Calculated properties

Compound  Space group  System  experiment  Method  Remark  Computed band gap [eV]
P2TeO7  P-1  -  -  r2SCAN+rVV10  -  4.6
beta-Si<sub>3</sub>N<sub>4</sub>  -  initial space group P63/m  Si3N4 (amorphous): band gap = 5.0 eV (298 K)  vdW-DF-C09  -  4.1
rhombohedral RbMnCl<sub>2</sub>F  #160  -  -  r2SCAN+rVV10  -  3.1
tetragonal CsCo<sub>2</sub>AsTe  #107  -  -  DFT-r2SCAN  -  0.0
rhombohedral BiSbSeTe<sub>2</sub>  #160  -  -  DFT-HSE06  doubtful: the step to a band edge, which was taken from another method's bands, may not hold here  0.2
cubic Na<sub>14</sub>F<sub>13</sub>  #225  -  -  DFT-HSE06  -  2.2
ZrTiN2Br2  Pmm2  -  -  DFT (LDA)  -  0.9
B2 ScAg  -  -  -  vdW-DF-C09  -  0.0
tetragonal MoCo<sub>2</sub>Al  #123  -  -  DFT-PBE  -  0.0
orthorhombic MgGeSb<sub>2</sub>  #33  -  -  PBE0@PBE  -  1.6
orthorhombic GaAlPSb  #25  under uniaxial strain of -3.6% in the [010] direction  -  PBE+D3(BJ)  -  0.0
orthorhombic CaAuZn  #62  -  -  DFT-r2SCAN  -  0.0
zinc-blende BN  -  pressurized to 16 GPa  BN (cubic, F-43m) at ambient pressure: band gap = 6.36 eV  WC  -  4.4
tetragonal BaHf<sub>2</sub>O<sub>5</sub>  #140  -  -  DD-r2SCANH with spin-orbit coupling  -  5.0
tetragonal Li<sub>4</sub>Mg<sub>2</sub>AlSi  #115  -  -  DFT-r2SCAN  -  0.0
tetragonal ordered In<sub>0.5</sub>Al<sub>0.5</sub>N  #122  (110) surface, 8.3 Å thick film  In0.5Al0.5N (alloy, wurtzite, P63mc): optical gap = 2.56 eV (film, sputtered on sapphire, degenerate n-type 10^20-10^21 cm-3, Burstein-Moss shifted)  DFT-PBEsol  -  0.9
LiBeB4N5  Pbcm  -  -  DFT-HSE06  -  5.1
Bi4Te3  P-3m1  -  -  DFT-HSE06  -  0.0
Cu3TeS3Cl  R3m  -  -  DFT-PBE  -  0.7
ZrTa2C3  P-3m1  -  -  DFT-PBEsol  -  0.0
BaCaIrH5  P4/nmm  -  -  evGW0  -  1.1
trigonal GaSiAs  #156  -  -  DFT-r2SCAN  -  1.1
orthorhombic Er<sub>3</sub>O<sub>4</sub>Br  #63  -  -  DFT-PBE  4f levels left out  3.8
rhombohedral Ag<sub>3</sub>SBr  #146  -  Ag3SBr (cubic anti-perovskite, Pm-3m): band gap = 0.97 eV (film, photothermal deflection spectroscopy)  DFT-HSE06  -  1.6
zinc-blende ZnS  F-43m  -  band gap = 3.8 eV (cubic, single crystal)  DFT-HSE06  -  3.5
monoclinic SrCa<sub>2</sub>C<sub>3</sub>S  #11  ISPIN = 1  -  DFT-r2SCAN  -  0.7
cubic VNb  #221  in the unit cell of VMn  -  DFT-PBE  -  0.0
tetragonal K<sub>2</sub>TiOF<sub>4</sub>  #99  -  -  DFT-HSE06  -  5.6
cubic PtAl<sub>2</sub>  #225  in the unit cell of PtSn<sub>2</sub>  -  DFT (LDA)  -  0.0
alpha-SrUO<sub>4</sub>  -  -  -  DFT-HSE06  -  3.6
trigonal PtPo<sub>2</sub>  #164  -  -  r2SCAN+rVV10  -  0.0
Y3Ni4Si4  Immm  -  -  DFT-r2SCAN  -  0.0